- CaNiGe (P4/nmm): r2SCAN meta-GGA ⟨σ<sub>abs</sub>⟩/V over the 700–1350 nm band for a small sphere in H₂O 9.9 μm² per μm³, ⟨σ<sub>abs</sub>⟩/V over the 400–700 nm band for a small sphere in H₂O 23.4 μm² per μm³
- Li<sub>4</sub>HgAs<sub>2</sub> (Ima2): r2SCAN meta-GGA average volume per atom 17.4 A^3/atom
- Cu<sub>2</sub>Al<sub>3</sub> (P-3m1): DFT (PBEsol) ρ<sub>ph</sub>(300 K) in the ab plane 6.898 μΩ·cm, phonon-limited electrical resistivity ρ<sub>c</sub> at 300 K 8.637 μΩ·cm, λ<sub>ep</sub> 0.245, electron mean free path λ (300 K) 19.51 nm
- LuPdPb (P-62m), wavelength: 633, thickness: 10: PBE, from the optical spectrum intraband plasma energy ħω_p 3.32 eV
- InP: GW (G₀W₀@PBE) calculated electronic band gap 1.17 eV; vs experiment: band gap = 1.35 eV (sphalerite, at Γ)
- elpasolite Cs<sub>2</sub>NaYBr<sub>6</sub>: r2SCAN meta-GGA average volume per atom 36.4 A^3/atom; vs experiment: volume = 36.12 Å³/atom (diffraction)
- K<sub>5</sub>Sc<sub>3</sub>Mo<sub>2</sub>S<sub>10</sub> (C2/m): r²SCAN+rVV10 D<sub>calc</sub> 3.22 g/cc, energy relative to the most stable decomposition products 33 meV per atom, cohesive energy of the solid 4.64 eV per atom
- Y<sub>4</sub>MgH<sub>6</sub> (I4/mmm): r2SCAN meta-GGA E<sub>form</sub> -0.67 eV per atom
- AuCu3-type ScIn<sub>3</sub>: DFT (PBEsol) density of states within about 0.2 eV of the Fermi energy 0.479 states/eV per atom, avg. Fermi velocity v<sub>F</sub> 6.409 10⁵ m/s, polycrystalline shear modulus in the Voigt-Reuss-Hill approximation 26.50 GPa, isotropic Young's modulus in the Voigt–Reuss–Hill (VRH) scheme 70.09 GPa, C<sub>11</sub> 102.0 GPa, C<sub>12</sub> 47.70 GPa
- BN (F-43m), +3.6% uniaxial strain along [001], other dimensions held: GW (G₀W₀@PBE) calculated E<sub>g</sub>^dir 10.65 eV; vs experiment: BN (hexagonal layered, P63/mmc): smallest direct gap = 6.36 eV (film, 300 K, photocurrent excitation spectroscopy)
- zavaritskite (BiOF): HSE06 hybrid DFT calculated direct band gap 4.50 eV; vs experiment: band gap = 3.64 eV
- TiMoN<sub>2</sub> (Imm2), (001) biaxial strain, ε<sub>∥</sub> = -2.4%, ε<sub>⊥</sub> = 0: r²SCAN+rVV10 elastic strain energy 34.80 meV per atom, average in-plane normal stress (+ tensile, − compressive) -24.62 GPa
- Li<sub>2</sub>BiNbO<sub>6</sub> (R3): revPBE conduction-band effective mass 0.77 m_0
- KCu<sub>2</sub>NbS<sub>4</sub> (Ama2): HSEsol calculated direct band gap 2.78 eV, D<sub>calc</sub> 3.47 g/cc, energy relative to the most stable decomposition products -4 meV per atom
- CaO, [111] axis strained by +1.6%, remaining dimensions unchanged: DFT (PBEsol) conduction-band effective mass 0.55 m_0; vs experiment: unstrained CaO (phase not stated): electron mass = 0.68 m_e (700 to 800 K, polaron, Hall mobility)
- TiWAl6 (P4/mmm): DFT (PBEsol) lowest zone-center optical phonon frequency (negative if imaginary) 132.2 cm^-1, ρ<sub>ph</sub>(300 K) in the ab plane 43.92 μΩ·cm, phonon-limited electrical resistivity ρ<sub>c</sub> at 300 K 53.08 μΩ·cm, λ<sub>ep</sub> 0.239, electron mean free path λ (300 K) 7.857 nm
- Zn<sub>4</sub>SeO<sub>3</sub> (P-43m): PET-OMAD-S (machine-learned potential) polycrystalline shear modulus in the Voigt-Reuss-Hill approximation 27.56 GPa, isotropic Young's modulus in the Voigt–Reuss–Hill (VRH) scheme 76.48 GPa, highest Γ-point phonon frequency of the simulation cell 437.0 cm^-1, ΔH<sub>mix</sub> relative to ZnSe (F-43m) and ZnO (F-43m) 124.6 meV per atom, Poisson's ratio from the Hill-averaged bulk and shear moduli 0.388, speed of sound (longitudinal, polycrystalline) 5.095 km s⁻¹
- NaTaCl<sub>6</sub> (P4<sub>2</sub>/mcm): r2SCAN meta-GGA net magnetization 0.00 μB per atom
- BAs (P-6m2): r²SCAN+rVV10 average volume per atom 18.5 A^3/atom; vs experiment: BAs (F-43m): volume = 13.63 Å³/atom (diffraction)
- Cs<sub>2</sub>Te<sub>2</sub>S (P2<sub>1</sub>): r²SCAN, of the electrons alone, at long wavelengths Δn 0.713, RI 2.375
- Rb<sub>2</sub>PtP<sub>2</sub> (Cmcm): DFT (PBE) average volume per atom 30.0 A^3/atom
- Na6Si2O7 (P1): r2SCAN meta-GGA D<sub>calc</sub> 2.68 g/cc, energy relative to the most stable decomposition products 33 meV per atom, cohesive energy of the solid 4.73 eV per atom
- HfWAlC (P-6m2): DFT (PBEsol) average volume per atom 14.4 A^3/atom
- CuI (P3m1), two-dimensional structure, 2 ML: PET-OMAD-S+D3(BJ) (machine-learned potential) cleaving energy 0.56 J m⁻²